## Th2HfTe6 (P-31m)
r²SCAN+rVV10 results
ρ: 7.03 g/cc
E_coh: 5.02 eV atom⁻¹

## wurtzite magnesium monosulfide (P6₃mc)
PBEsol results
hole eff. mass (directional harmonic avg.): 0.645 m0
isotropic shear modulus μ (Hill approximation): 17.75 GPa
VRH Young's modulus: 48.29 GPa
stiffness matrix element C11: 84.48 GPa
stiffness matrix element C12: 49.91 GPa

## HgCaOSe (P3m1)
PBEsol results
remark: doubtful: the gap is so narrow that the bands may be inverted
electron effective mass m*: 0.07 m0

## Ta₂NbC₃ (I4/mmm)
r2SCAN results
ΔHf: -0.73 eV atom⁻¹

## B2 CoAl (Pm-3m), -1% uniaxial strain along [001]
r2SCAN results
out-of-plane (c-axis) ρλ product: 20.69 10⁻¹⁶ Ω m²
strain energy: 1.094 meV atom⁻¹
uniaxial stress (tension positive): -2.988 GPa

## NbSi₃C₂Ge₂ (P3m1)
GFN1-xTB (tight binding) results
lowest zone-center optical phonon frequency (negative if imaginary): 37.43 cm-1

## WFeSi (F4̄3m)
r2SCAN results
volume: 13.9 Å³ per atom

## RbNbTeO₆ (Imma)
r²SCAN+rVV10 results
ρ: 4.93 g/cc
E_compound − E_competing phases: -104 meV atom⁻¹
E_coh: 5.13 eV atom⁻¹

## fluoroperovskite caesium calcium fluoride
a hybrid's calculation of manganese's light (HSE06 ΔSCF on r²SCAN+U's structure, scaled to measurement) results
luminescence energy of divalent manganese: 2.31 eV

## dipotassium telluride (K₂Te) (Fm3̄m)
GW (G0W0@PBE) results
computed smallest direct gap: 3.656 eV

## MgTiN₂ (R3̄m)
HSE06 results
computed smallest direct gap: 2.57 eV

## La₄PtZn (Pmn2₁)
r2SCAN results
magnetic moment per atom: 0.00 μB per atom